Computed values

B1 AsSc was studied in r2SCAN+rVV10, where its mean atomic volume equals 20.3 Å³ per atom. As measured, it has a volume of 20.39 Å³/atom (diffraction).